Calculations on PdSnS3 (space group Pbam) with r2SCAN+rVV10 yield a heat of formation of -0.41 eV atom⁻¹.
Calculations on AlVTe2O8 (space group P2_1/c) with PBE0 yield a calculated band-gap energy of 5.05 eV. In the lab, it shows a band gap of 2.9 eV (UV-vis diffuse reflectance).